## UNi2Al3 [#191]
DFT-r2SCAN results
compression modulus: 126 GPa
observed: bulk modulus = 150 GPa (powder, 295 K, synchrotron XRD in diamond anvil cell)

## Au2NiIn [#139]
DFT-PBEsol results
compression modulus: 155 GPa

## TaCo2B3 [Pnma]
DFT-r2SCAN results
compression modulus: 290 GPa

## Ca2Au3InAl4 [#115]
DFT-r2SCAN results
compression modulus: 82 GPa

## HfZr3N4 [R-3m]
DFT-r2SCAN results
compression modulus: 267 GPa

## La2MnIr2 [#71]
DFT-r2SCAN results
compression modulus: 98 GPa

## C49 titanium disilicide
DFT-PBEsol results
compression modulus: 142 GPa
observed: TiSi2 (Fddd): bulk modulus = 148.9 GPa (single crystal, Hill average of Nakamura's measured elastic constants)

## reedmergnerite (NaSi3BO8)
r2SCAN+rVV10 results
compression modulus: 79 GPa
observed: bulk modulus = 69.8 GPa (triclinic feldspar, B ordered in T1o, single crystal, 300 K, high-pressure single-crystal X-ray diffraction)